Task: estimate the DFT-PBEsol result for delafossite InAgO2 (ε_biax = -0.5% in the (0001) plane).
Answer: mean atomic volume 14 Å³ per atom
Measurements on unstrained InAgO2 (R-3m) find a volume of 14.63 Å³/atom (diffraction).

Q: What does DFT-r2SCAN give for NaAu2Sb (Fm-3m)?
A: The mean atomic volume is 20 Å³ per atom.

Task: estimate the r2SCAN+D3(BJ) result for AlB2-type ScB2.
Answer: mean atomic volume 10 Å³ per atom
In experiments on it, the volume is 10.08 Å³/atom (diffraction).

Q: What does PBE+D3(BJ) give for B2NAs (P-4m2, no. 115) (ε_biax = -1% in the (100) plane)?
A: The mean atomic volume is 9 Å³ per atom.

Task: estimate the GFN1-xTB (tight binding) result for face-centered cubic Pt (ε_biax = -1.5% in the (001) plane).
Answer: mean atomic volume 17 Å³ per atom
Experimentally, unstrained Pt (Fm-3m) has a volume of 15.09 Å³/atom (diffraction).

Q: What does DFT-r2SCAN give for scheelite-type YAsO4?
A: The mean atomic volume is 12 Å³ per atom.
In the lab, YAsO4 (I41/amd) shows a volume of 12.40 Å³/atom (diffraction).

Q: What does rigid-ion Morse (force field) give for monoclinic ZrO2 (P21/c) (at 6 GPa)?
A: The mean atomic volume is 11 Å³ per atom.
Experimentally, ZrO2 (P21/c) at ambient pressure has a volume of 11.88 Å³/atom (diffraction).

Task: estimate the optB88-vdW result for Bi2K (Fd-3m, no. 227).
Answer: mean atomic volume 37 Å³ per atom

Q: What does DFT-PBEsol give for AuPbSb (P63/mmc)?
A: The mean atomic volume is 26 Å³ per atom.

Q: What does DFT-r2SCAN give for CuLa2 (C2/m, no. 12)?
A: The mean atomic volume is 29 Å³ per atom.

Q: What does r2SCAN+U give for CsFeMo2O8 (C2/m)?
A: The mean atomic volume is 19 Å³ per atom.

Task: estimate the DFT-r2SCAN result for Ti5Cs2O11 (C2/m, no. 12).
Answer: mean atomic volume 15 Å³ per atom